Calculated properties

1. monoclinic YFe3Al9 in C2/m, #12: DFT (r2SCAN) shear modulus of elasticity 84.6 GPa, Young's modulus (Y) 203 GPa, Poisson's ratio σ 0.20, density 4.24 g/cm3, incompressibility K 111 GPa, elastic anisotropy index Aᵁ 0.11
2. pyrochlore gadolinium titanate: DFT (r2SCAN) shear modulus of elasticity 107 GPa, Young's modulus (Y) 273 GPa, Poisson's ratio σ 0.27, density 6.58 g/cm3, incompressibility K 202 GPa, elastic anisotropy index Aᵁ 0.00; vs observed: density = 6660 kg/m³, bulk modulus = 176 GPa (high-pressure X-ray diffraction)
3. orthorhombic Ag2ScF6 in Pnnm, #58: DFT (r2SCAN) shear modulus of elasticity 9.2 GPa, Young's modulus (Y) 25.4 GPa, Poisson's ratio σ 0.37, density 4.27 g/cm3, incompressibility K 22.4 GPa, elastic anisotropy index Aᵁ 3.8
4. triclinic Li3CuGaAl3Ge8N16 in P1, #1: DFT (r2SCAN) shear modulus of elasticity 104 GPa, Young's modulus (Y) 260 GPa
5. hexagonal Ni3In2Se in P-6m2, #187: r2SCAN+rVV10 shear modulus of elasticity 26 GPa, Young's modulus (Y) 72 GPa
6. trigonal SrPt2CuSi2 in P-3m1, #164: DFT (r2SCAN) shear modulus of elasticity 35.1 GPa, Young's modulus (Y) 95.2 GPa, Poisson's ratio σ 0.36, density 9.10 g/cm3, incompressibility K 106 GPa, elastic anisotropy index Aᵁ 3.2
7. orthorhombic MgGaAlS4 in Imma, #74: DFT (r2SCAN) shear modulus of elasticity 46.9 GPa, Young's modulus (Y) 119 GPa, Poisson's ratio σ 0.27, density 3.15 g/cm3, incompressibility K 87.8 GPa, elastic anisotropy index Aᵁ 0.69
8. tetragonal MgGa2SiN4 in I-42m, #121: DFT (r2SCAN) shear modulus of elasticity 111 GPa, Young's modulus (Y) 280 GPa
9. tetragonal EuHI in P4/nmm, #129: r2SCAN+rVV10 shear modulus of elasticity 16.4 GPa, Young's modulus (Y) 39.9 GPa, Poisson's ratio σ 0.21, density 6.30 g/cm3, incompressibility K 17.2 GPa, elastic anisotropy index Aᵁ 4.2
10. tetragonal CaCu9Sn4 in I4/mcm, #140: DFT (r2SCAN) shear modulus of elasticity 48.8 GPa, Young's modulus (Y) 127 GPa, Poisson's ratio σ 0.30, density 7.95 g/cm3, incompressibility K 105 GPa, elastic anisotropy index Aᵁ 0.42
11. Bi6VO12 in R-3: DFT (r2SCAN) shear modulus of elasticity 25.7 GPa, Young's modulus (Y) 70.1 GPa, Poisson's ratio σ 0.36, density 8.90 g/cm3, incompressibility K 85.4 GPa, elastic anisotropy index Aᵁ 4.1
12. monoclinic K2SrThS4 in P2/m, #10: r2SCAN+rVV10 shear modulus of elasticity 25.1 GPa, Young's modulus (Y) 62.5 GPa, Poisson's ratio σ 0.24, density 3.84 g/cm3, incompressibility K 40.1 GPa, elastic anisotropy index Aᵁ 0.44
13. orthorhombic NbCrB3 in Cmcm, #63: DFT (r2SCAN) shear modulus of elasticity 224 GPa, Young's modulus (Y) 517 GPa, Poisson's ratio σ 0.15, density 6.48 g/cm3, incompressibility K 249 GPa, elastic anisotropy index Aᵁ 0.10
14. Zr2Cu2Ga in P4/mbm: DFT (r2SCAN) shear modulus of elasticity 49.5 GPa, Young's modulus (Y) 132 GPa, Poisson's ratio σ 0.33, density 7.46 g/cm3, incompressibility K 130 GPa, elastic anisotropy index Aᵁ 1.5
15. BaTi2(P2O7)2 in C2/c: r2SCAN+U shear modulus of elasticity 44.5 GPa, Young's modulus (Y) 107 GPa, Poisson's ratio σ 0.21, density 3.53 g/cm3, incompressibility K 56.6 GPa, elastic anisotropy index Aᵁ 1.2
16. Sr4Pt in Cmce: r2SCAN+rVV10 shear modulus of elasticity 9.7 GPa, Young's modulus (Y) 24.5 GPa, Poisson's ratio σ 0.27, density 4.02 g/cm3, incompressibility K 17.3 GPa, elastic anisotropy index Aᵁ 0.48
17. tetragonal NaY3Se4 in I4/mmm, #139: DFT (r2SCAN) shear modulus of elasticity 42 GPa, Young's modulus (Y) 106 GPa
18. fluoborite (Mg3(BO3)F3): r2SCAN+rVV10 shear modulus of elasticity 68 GPa, Young's modulus (Y) 171 GPa
19. tetragonal BiOCl in P4/nmm: r2SCAN+rVV10 shear modulus of elasticity 34.2 GPa, Young's modulus (Y) 86.6 GPa, Poisson's ratio σ 0.26, density 7.76 g/cm3, incompressibility K 51.2 GPa, elastic anisotropy index Aᵁ 1.4; vs observed: density = 7.72 g/cm³ (288 K); BiOCl (P4/nmm): bulk modulus = 54 GPa (nanostructure, high-pressure X-ray diffraction)
20. V4Mo3Al in P4/mmm: DFT (r2SCAN) shear modulus of elasticity 70.0 GPa, Young's modulus (Y) 189 GPa, Poisson's ratio σ 0.35, density 7.52 g/cm3, incompressibility K 213 GPa, elastic anisotropy index Aᵁ 0.44
21. monoclinic Pd5Pt2 in C2/m, #12: DFT-PBEsol shear modulus of elasticity 60 GPa, Young's modulus (Y) 164 GPa
22. tetragonal Ca2RhAu in P4/mmm, #123: DFT (r2SCAN) shear modulus of elasticity 29.5 GPa, Young's modulus (Y) 76.6 GPa, Poisson's ratio σ 0.30, density 7.33 g/cm3, incompressibility K 64.0 GPa, elastic anisotropy index Aᵁ 0.07
23. tetragonal TaW3 in P4/mmm, #123: DFT-PBEsol shear modulus of elasticity 133 GPa, Young's modulus (Y) 346 GPa
24. monoclinic WAl3 in C2/m, #12: DFT (r2SCAN) shear modulus of elasticity 110 GPa, Young's modulus (Y) 267 GPa, Poisson's ratio σ 0.22, density 7.35 g/cm3, incompressibility K 156 GPa, elastic anisotropy index Aᵁ 0.31
25. triclinic Fe11O12 in P-1, #2: r2SCAN+U shear modulus of elasticity 67.8 GPa, Young's modulus (Y) 180 GPa, Poisson's ratio σ 0.33, density 5.63 g/cm3, incompressibility K 171 GPa, elastic anisotropy index Aᵁ 0.14
26. La2Ag3InGa4 in P-4m2: DFT (r2SCAN) shear modulus of elasticity 36.3 GPa, Young's modulus (Y) 94.4 GPa, Poisson's ratio σ 0.30, density 7.64 g/cm3, incompressibility K 79.3 GPa, elastic anisotropy index Aᵁ 0.41
27. tetragonal barium trisulfide in P-421m, #113: DFT (r2SCAN) shear modulus of elasticity 23 GPa, Young's modulus (Y) 58 GPa
28. beta-bismuth fluoride: DFT (r2SCAN) shear modulus of elasticity 33.5 GPa, Young's modulus (Y) 85.0 GPa, Poisson's ratio σ 0.27, density 7.94 g/cm3, incompressibility K 41.2 GPa, elastic anisotropy index Aᵁ 3.8; vs observed: BiF3 (phase not stated): density = 7.9 g/cm³
29. cubic TiPdCuIn in F-43m, #216: DFT (r2SCAN) shear modulus of elasticity 36.7 GPa, Young's modulus (Y) 102 GPa, Poisson's ratio σ 0.38, density 8.80 g/cm3, incompressibility K 147 GPa, elastic anisotropy index Aᵁ 6.9
30. orthorhombic rubidium cadmium trichloride in Pnma, #62: r2SCAN+rVV10 shear modulus of elasticity 12.3 GPa, Young's modulus (Y) 31.8 GPa, Poisson's ratio σ 0.29, density 3.80 g/cm3, incompressibility K 25.1 GPa, elastic anisotropy index Aᵁ 0.51
31. tetragonal NdPtAl3 in I4mm, #107: DFT-PBEsol shear modulus of elasticity 47 GPa, Young's modulus (Y) 123 GPa
32. tetragonal CaRhZnSi2 in I-4m2, #119: DFT (r2SCAN) shear modulus of elasticity 53.6 GPa, Young's modulus (Y) 138 GPa, Poisson's ratio σ 0.29, density 5.21 g/cm3, incompressibility K 110 GPa, elastic anisotropy index Aᵁ 0.21